Crystal	Symmetry	System	Functional	Result	lab value
1T-titanium diselenide	-	-	r2SCAN+D4	density ρ 5.10 g/cm^3; formation energy ΔEcp relative to the most competing phases -42 meV per atom; electronic density of states at the Fermi level N(EF) 0.16 per eV per atom	density 5.26 g/cm³ (hexagonal)
cubic LiH (lithium hydride)	Fm-3m, #225	-	AM05	mean atomic volume 8.1 Å3/atom	volume 8.45 Å³/atom (diffraction)
delafossite CuInO2	R-3m	-	DFT-PBE	mean atomic volume 14.3 Å3/atom	volume 13.60 Å³/atom (diffraction)
tetragonal Bi1 In3 Li1	I4mm, #107	-	r2SCAN+rVV10	solar-weighted absorptance of a planar surface 18 %; −ε1/ε2 at 532 nm 1.59; spectral reflectance at 532 nm 83 %; luminous transmittance in daylight (10 nm film) 13 %; polarised reflectance contrast ΔR at 532 nm 6 points; intermediate-to-maximum principal plasma frequency ratio 1	-
rhombohedral LiCN (lithium cyanide)	R3m, #160	-	DFT-r2SCAN	density ρ 1.48 g/cm^3; E_coh per atom 4.94 eV per atom	LiCN (orthorhombic, Pnma): density 1.0755 g/cm³
hexagonal Ge3 O9 Sb2	P6_3/m, #176	2D form, 2 layers	DFT (LDA)	cleaving energy 0.80 J/m2	-
hexagonal Cu2 I2 Na1 Sr2	P-6m2, #187	-	DFT-r2SCAN	mean atomic volume 30.6 Å3/atom	-
orthorhombic ordered Hf0.5Zr0.25Ti0.25O2	Pmm2, #25	neutral zirconium antisite on the hafnium site (site 1 of 2), 24-atom cell	DFT-PBE	computed largest eigenvalue gap in the neighborhood of the Fermi level 3.330 eV; computed E_gap (HOMO-LUMO) 3.330 eV	-
hexagonal F6 Tl1 Y1	P-6m2, #187	-	optB86b-vdW	formation energy per atom -3.01 eV per atom	-
orthorhombic Al2 Co1 Fe3 O8	Imm2, #44	-	r2SCAN+U	formation energy per atom -2.22 eV per atom	-
monoclinic Br3 Cd1 Cu1	Cc, #9	-	r2SCAN+rVV10	K0 21 GPa	-
tetragonal Li2ZnSiO4 (lithium zinc silicate)	I-4, #82	-	DFT-r2SCAN	density ρ 3.50 g/cm^3; formation energy ΔEcp relative to the most competing phases 17 meV per atom; E_coh per atom 5.06 eV per atom	-